[r2SCAN+rVV10] chalcopyrite zinc silicon diarsenide (I-42d), (110) surface plane: surface IE (semilocal DFT) = 5.19 eV, surface electron affinity Eea calculated with a semilocal XC functional = 3.88 eV
[HSE] CuCd2InSe4 (I-42m): calculated band gap = 1.04 eV; vs observed: CuCd2InSe4 (alloy, F-43m): band gap = 1.05 eV
[LDA (VWN)] diamond (carbon): calculated direct gap Eg,dir = 5.569 eV; vs observed: smallest direct gap = 7.4 eV (diamond, 300 K)
[HSE] Na2ZnS2 (Ibam): calculated min. direct gap = 3.49 eV, ρ = 2.74 g cm⁻³, energy relative to competing phases = 8 meV atom⁻¹
[PET-OMAD-S (machine-learned potential)] AlB2-type VB2 (P6/mmm): elastic tensor component C44 = 234.8 GPa, maximum phonon frequency at Γ (simulation cell) = 948.3 cm^-1, Hill-averaged Poisson ratio = 0.176, longitudinal sound speed in the polycrystalline material = 10.65 km/s, transverse wave speed cT in a polycrystalline solid = 6.683 km/s, elastic-constant Debye temperature TD = 1111 K; vs observed: Debye temperature = 810 K (calorimetric, low temperature, acoustic modes only convention, low-temperature heat capacity)
[r2SCAN+rVV10] NiSe6I2 (P-1): calculated band gap = 0.39 eV
[PW91] ordered Sn0.5Si0.5 (Pmma), (100) surface plane, d_slab = 8.6 Å, hydrogen termination: electronic DOS in a window of about ±0.2 eV centered on the Fermi energy = 0.044 states/eV per atom
[r²SCAN] NaCo4S5 (R-3m): magnetic moment = 0.00 μB/atom
[GGA-PBE] ordered K0.5Li1.5O (I4/mmm): formation enthalpy = -1.49 eV atom⁻¹
[r2SCAN+U] LiTiVO4 (Imma): ρ = 3.83 g cm⁻³, energy relative to competing phases = -5 meV atom⁻¹
[r2SCAN+rVV10] Cs2Cd7Te8 (P1): ρ = 5.67 g cm⁻³, energy relative to competing phases = 39 meV atom⁻¹, cohesive energy (E_coh) = 2.48 eV atom⁻¹
[r²SCAN] TiPdGe (F-43m): ρ = 7.28 g cm⁻³, energy relative to competing phases = 64 meV atom⁻¹, cohesive energy (E_coh) = 4.89 eV atom⁻¹
[HSE] beryllium molybdate (P63mc): calculated min. direct gap = 5.47 eV
[r²SCAN] Hf2Os3IrGe2 (P-4m2): magnetic moment = 0.00 μB/atom
[GGA-PBE] FeSiS (P21/c): bulk elastic modulus = 150 GPa
[MACE-MPA-0 (machine-learned potential)] ordered Ta0.25Nb0.75C (Imm2): lowest zone-center optical phonon frequency (negative if imaginary) = 114.3 cm^-1
[HSE] Pb6Sn(CO3)7 (P63): calculated band gap with SOC = 3.84 eV
[r2SCAN+U] CoMnCrO4 (Imma): formation enthalpy = -1.91 eV atom⁻¹
[r²SCAN] hydrophilite (calcium dichloride), (010) surface plane, 9.6 Å thick layer: valence band maximum below the vacuum level = 8.12 eV
[r²SCAN] GdTiO3Cl (C2/m): ρ = 5.23 g cm⁻³, energy relative to competing phases = -16 meV atom⁻¹, cohesive energy (E_coh) = 6.46 eV atom⁻¹
[r²SCAN] LiNiGe (F-43m): ρ = 5.38 g cm⁻³, cohesive energy (E_coh) = 3.50 eV atom⁻¹, density of states at the Fermi energy = 0.525 per eV per atom
[GGA-PBEsol] B1 potassium fluoride (remark: doubtful): direction-averaged hole mass mh (harmonic mean) = 2.635 m₀
[GGA-PBEsol] Sc2InN3 (Immm): lowest zone-center optical phonon frequency (negative if imaginary) = 135.6 cm^-1, isotropic average of the lattice thermal conductivity tensor at room temperature = 13.15 W m⁻¹ K⁻¹, average κL at room temperature (isotopically pure) = 13.16 W m⁻¹ K⁻¹
[PET-OMAD-S (machine-learned potential)] K4HF3 (Pm-3m): volume per atom = 19.2 Å^3/atom
[VASP (PBEsol)] InP with 1.2×10¹⁵ cm⁻³ Si at +0.52% strain (remark: the next with an even envelope): energy splitting to the next level = 22.4 meV
[HSE] Cs2Na4WO6 (P-3m1): calculated min. direct gap = 4.13 eV
[EAM (force field)] TaW2 (I4/mmm): volume per atom = 16.4 Å^3/atom
[GGA-PBE] Sm2MgPdO6 (P21/c) (remark: 4f moments left out): magnetic moment = 0.00 μB/atom
[GGA-PBEsol] caesium auride (Pm-3m): volume per atom = 35.7 Å^3/atom; vs observed: volume = 38.71 Å³/atom (diffraction)
[r²SCAN] Ba (Im-3m): magnetic moment = 0.00 μB/atom
[r²SCAN] La2Rh3Si5 (Ibam): magnetic moment = 0.00 μB/atom
[r2SCAN+rVV10] Sn2PtS3Se3 (Cm), +1.6% biaxial strain in the (001) plane: strain energy = 5.639 meV atom⁻¹, half-trace of the in-plane stress tensor (compression negative) = 2.397 GPa